Simulation summary

According to r²SCAN+rVV10 shifted to the HSE06 gap, C38H36 (space group P-1, No. 2) has a threshold energy for direct absorption of 10 per micrometer of 1.89 eV.
At the r2SCAN meta-GGA level, RhF3 (space group R-3c, No. 167) shows an average partial charge on rhodium by Bader partitioning of 1.72 e and an average partial charge on fluorine by Bader partitioning of -0.57 e.
At the r²SCAN+rVV10 level, amorphous Ti92Pb8 oxide (remark: a learned potential made the glass) shows a volumetric mass density of 4.40 g/cm³.
According to r2SCAN meta-GGA, AcOCl (space group P4/nmm, No. 129) (absolute temperature 300 K) has a frequency below which phonons contribute 50% of κL of 66 cm-1 and a frequency below which phonons contribute 90% of κL of 329 cm-1.
According to r²SCAN+rVV10, AcSI (space group R-3m, No. 166) (absolute temperature 600 K) has a median group velocity of heat-carrying phonons along the direction of lowest thermal conductivity of 0.74 km/s and a κ-weighted median phonon lifetime for transport along the least conductive direction of 23 ps.
At the r²SCAN+rVV10 level, Cs2Hg2SnBr4 (space group I4/mmm) shows an electric field gradient (EFG) Vzz at cesium nuclei of 2.99 ×10²¹ V/m², a (Vxx − Vyy)/Vzz at the Cs site of 0.00, a magnitude of CQ(Cs) of 0.248 MHz, a highest-frequency Cs NQR line of 0.053 MHz, an electric field gradient (EFG) Vzz at tin nuclei of -21.5 ×10²¹ V/m² and a (Vxx − Vyy)/Vzz at the Sn site of 0.00.
According to r²SCAN+U+rVV10 shifted to the HSE06 gap, WOI3 (space group P4_2/mnm, No. 136) has a calculated absorption threshold measured from the band-gap energy of 0.00 eV, a threshold energy for direct absorption of 10 per micrometer of 1.56 eV, a direct absorption coefficient at 589 nm of 24 per μm and an ideal solar cell efficiency η (thickness L = 0.5 μm, direct absorption) of 33.2 %.
At the vdW-DF-cx level, MnFe2Ge (space group Fm-3m) shows a net magnetization of 0.75 μB/atom. In the lab, MnFe2Ge (alloy, P63/mmc) shows a saturation moment per atom of 1.375 μB (saturation magnetization).
According to r²SCAN+U, PuLiRb2F6 (space group Fm-3m, No. 225) has an average partial charge on rubidium by Bader partitioning of 0.90 e, an average partial charge on lithium by Bader partitioning of 0.93 e, an average partial charge on plutonium by Bader partitioning of 2.24 e and an average partial charge on fluorine by Bader partitioning of -0.83 e.
According to PBEsol+DMFT, GaRh2Pt (space group Cmmm, No. 65) has a largest persistent d-electron local moment in the paramagnet of 0.080 μB, a maximum instantaneous local moment of a d shell of 1.233 μB and a quasiparticle mass renormalisation of 1.116.
According to OFR2, Cu2EuSi2 (space group I4/mmm, No. 139) (remark: doubtful: it includes the strain energy of another functional's geometry) has a ΔHf of -0.51 eV/atom.
At the r²SCAN+rVV10 level, the cubic cesium lead bromide (110)/hexagonal tungsten diselenide (0001) interface shows an ideal work of separation (W_sep) of 0.180 J/m2, a shortest distance across the interface of 3.42 Å and an interfacial dipole energy of 0.129 eV.
At the r2SCAN meta-GGA level, CoCrGe (space group P6_3/mmc, No. 194) shows a DOS(EF) of 0.73 per eV per atom.
According to r2SCAN meta-GGA, Sn2Ni2Hf (space group P4/nmm, No. 129) has an ε2^inter(0.5 eV) of 38, an ε2^inter(0.75 eV) of 34, an ε2^inter(1 eV) of 32, an ε2^inter(1.25 eV) of 25, an ε2^inter(1.5 eV) of 25 and an ε2^inter(2 eV) of 23.
According to HSE06 hybrid DFT, HoMgIn (space group P-62m) has an intrinsic Seebeck coefficient along the a axis at 300 K of -5 μV K⁻¹, an intrinsic Seebeck coefficient along the a axis at 600 K of -9 μV K⁻¹, an intrinsic Seebeck coefficient along the a axis at 900 K of -14 μV K⁻¹, a c-axis Seebeck coefficient αc (undoped, T = 300 K) of -17 μV K⁻¹, a c-axis Seebeck coefficient αc (undoped, T = 600 K) of -32 μV K⁻¹ and a c-axis Seebeck coefficient αc (undoped, T = 900 K) of -37 μV K⁻¹.
According to r2SCAN meta-GGA, the (101) surface plane of ZnSr2O3 (space group Pnma, No. 62) (top layer Zn, then O) has an E_surf of 1.09 J/m2.
At the r²SCAN+rVV10 level, Au2BaGeSe2S2 (space group C2, No. 5) shows a calculated minimum direct band gap of 0.92 eV and a calculated band gap with SOC of 0.86 eV.
According to r²SCAN+rVV10 with HSE06 band edges, a Se monovacancy (V_Se) in MoWSe4 (space group P-3m1, No. 164) (Wyckoff position 2d (1/3, 2/3, 0.44)) has an unpaired electron count at charge 0 of 0.00 and an unpaired electron count at charge -1 of 1.
According to r2SCAN meta-GGA, CrLiCsO4 (space group P2_1/c, No. 14) has an αe of 15.6, a Fröhlich α (holes) of 17.7 and a mean energy of the longitudinal polar phonons of 27 meV.
At the r2SCAN meta-GGA level, Sn2Pd3Ni (space group Ibam, No. 72) shows a plasma energy of 2.83 eV, a root-mean-square Fermi velocity of 4.76 ×10⁵ m/s, a ρ0λ product of 32.7 ×10⁻¹⁶ Ω m², a minimum plasma energy ħω_p of 2.39 eV, a largest principal plasma frequency of 3.13 eV and a resistivity–mean free path product along the best axis of 26.9 ×10⁻¹⁶ Ω m².
According to B1WC, GaIn4P2As3 (space group Cm, No. 8) has a calculated band gap of 0.71 eV.
According to r²SCAN shifted to the HSE06 gap, SrCu2GeS4 (space group C2) has a calculated absorption threshold measured from the band-gap energy of 0.80 eV, a threshold energy for direct absorption of 10 per micrometer of 3.18 eV, a direct absorption coefficient at 589 nm of 0.051 per μm and an ideal solar cell efficiency η (thickness L = 0.5 μm, direct absorption) of 7.8 %.
According to r2SCAN meta-GGA, Zn3Pt2La (space group C2/m, No. 12) has an electric field gradient (EFG) Vzz at lanthanum nuclei of -6.09 ×10²¹ V/m², a (Vxx − Vyy)/Vzz at the La site of 0.76, a magnitude of CQ(La) of 30.3 MHz and a highest-frequency La NQR line of 6.10 MHz.
According to r2SCAN meta-GGA, ZnPt4Ti2Mg (space group R-3m, No. 166) has a plasma energy of 5.15 eV, a root-mean-square Fermi velocity of 5.00 ×10⁵ m/s, a ρ0λ product of 9.48 ×10⁻¹⁶ Ω m², a minimum plasma energy ħω_p of 5.12 eV, a largest principal plasma frequency of 5.17 eV and a resistivity–mean free path product along the best axis of 9.43 ×10⁻¹⁶ Ω m².
At the a dielectric-dependent hybrid + spin-orbit coupling level, the β-AlGaO3–β-Ga2O3 heterointerface (substrate: β-AlGaO3(010)) shows a barrier height for electrons going from β-AlGaO3 to β-Ga2O3 of -1.15 eV, a calculated Eg(β-AlGaO3) of 6.41 eV and a calculated Eg(β-Ga2O3) of 5.23 eV.
At the r²SCAN+rVV10 level, CuNd2RbSeS3 (space group Cmcm, No. 63) shows a density of states effective mass for electrons of 0.95 m_0, a conduction band effective density of states Nc at 300 K of 2.3e+19 cm^-3, a CB1–CB2 separation of 0.00 eV, a hole mass of 0.88 m_0, a mh* (DOS) of 1.2 m_0 and a valence-band effective DOS at 300 K of 3.3e+19 cm^-3.
According to DD-RSH-CAM, substitutional Gd on the Hf site (Gd_Hf) in HfO2 (space group Pca2_1, No. 29) (remark: 4f levels left out) has a (+/0) CTL above the VBM of 1.43 eV, a (+/0) CTL below the CBM of 5.76 eV, a (0/-) CTL above the VBM of 1.48 eV and a (0/-) CTL below the CBM of 5.71 eV.
At the r²SCAN+rVV10 level, Cr(110) on HfO2(001) (baddeleyite structure) (remark: this method failed a lab check: a work of adhesion's change between two substrates) shows a wetting angle of 108 °.
At the DD-RSH-CAM level, substitutional Ba on the Cs site (Ba_Cs) in HgLiCsTe2 (space group I-4m2, No. 119) (remark: further charges may be stable) shows a (+/-) CTL above the VBM of 1.90 eV and a (+/-) CTL below the CBM of 0.05 eV.
At the r2SCAN meta-GGA level, colusite Cu13Ge3MoS16 shows a G-modulus of 35.8 GPa, an elastic modulus (E) of 94.0 GPa, a Poisson's ratio of 0.31, a crystal density of 4.68 g/cm³, a bulk modulus B of 84.3 GPa and an A^U of 0.62.
At the r2SCAN meta-GGA level, the (10-12) surface plane of Y2Nd3Ge3 (space group P6_3/mcm, No. 193) shows a vacuum work function of 3.32 eV.
According to HSE06 hybrid DFT, substitutional Ge on the Ga site adjacent to a Ga monovacancy (Ge_Ga–V_Ga) in beta-Ga2O3 (space group C2/m, No. 12) (remark: the host may rearrange around Ge_Ga–v_Ga(+1)) has a (+/0) CTL above the VBM of 0.66 eV and a (+/0) CTL below the CBM of 3.52 eV.